{"compound": "UB2O6", "space_group": "C2, #5", "method": "r²SCAN+rVV10", "cell volume per atom [Å³ per atom]": 12.5, "experiment": "volume 12.88 Å³/atom (296 K, diffraction)"}
{"compound": "Mg3Sb2", "space_group": "P-3m1", "system": "at 1 GPa", "method": "LDA", "cell volume per atom [Å³ per atom]": 24.4, "experiment": "Mg3Sb2 (P-3m1) at ambient pressure: volume 26.18 Å³/atom (diffraction)"}
{"compound": "6H-SiC", "space_group": "P63mc, #186", "system": "started as P63mc (form 2)", "method": "PET-OMat-S (machine-learned potential)", "remark": "doubtful: the k-mesh, or the interpolation on it, may be too coarse", "directionally averaged lattice thermal conductivity κL at 300 K [W/(m K)]": 325.1, "c-axis lattice thermal conductivity at 300 K [W/(m K)]": 255.4, "isotopically pure lattice thermal conductivity κ_pure at 300 K, averaged over x, y and z [W/(m K)]": 365.2, "experiment": "thermal conductivity 4.9 W/(cm K) (6H, 293 K, doping 1e17 cm-3), thermal conductivity 273 W/(m K) (6H, single crystal, along c, 300 K, semi-insulating)"}
{"compound": "SrHg2", "space_group": "Imma, #74", "method": "PBEsol with the coupling to phonons", "electronic heat capacity coefficient γel [mJ/(mol K²)]": 6.58}
{"compound": "Ru3Pt", "space_group": "P-6m2", "method": "PBEsol", "minimum optical phonon frequency ω_min at the Γ point (imaginary modes negative) [cm^-1]": 86.04, "ρph(300 K) in the ab plane [micro-ohm cm]": 8.623, "c-axis ρe-ph at 300 K [micro-ohm cm]": 16.52, "λe-ph": 0.385, "electronic mean free path at T = 300 K [nm]": 6.777}
{"compound": "Rb2TlGaTe4", "space_group": "I-42m, #121", "method": "r2SCAN", "density ρ [g/cm3]": 5.42, "energy above the convex hull of competing phases [meV per atom]": 16, "atomization energy per atom [eV/atom]": 2.70}
{"compound": "ScInN2", "space_group": "P-3m1, #164", "method": "PBEsol", "remark": "doubtful", "ε(0)": 43.6}
{"compound": "BaB2H2", "space_group": "P-3m1", "method": "PBEsol", "remark": "doubtful: the cell is unstable against strain in DFT", "elastic stiffness constant C11 [GPa]": 1.52, "elastic stiffness constant C12 [GPa]": 171.0, "elastic stiffness constant C13 [GPa]": 70.84, "elastic stiffness constant C33 [GPa]": 167.5, "elastic stiffness constant C44 [GPa]": 91.29}
{"compound": "HfTeS", "space_group": "Cm", "method": "r²SCAN+rVV10", "density ρ [g/cm3]": 6.79, "energy above the convex hull of competing phases [meV per atom]": 19, "atomization energy per atom [eV/atom]": 5.46}
{"compound": "CaRh2IrB2", "space_group": "Cmmm", "method": "r2SCAN", "total magnetic moment per atom [μB/atom]": 0.00}
{"compound": "Sr3Fe2O4Cl2", "space_group": "I4/mmm, #139", "method": "r²SCAN+U", "calculated minimum direct band gap [eV]": 3.03}
{"compound": "cubic ZnS", "method": "r2SCAN", "calculated band-gap energy [eV]": 2.73, "experiment": "band gap 3.6 eV (β, 0 K)"}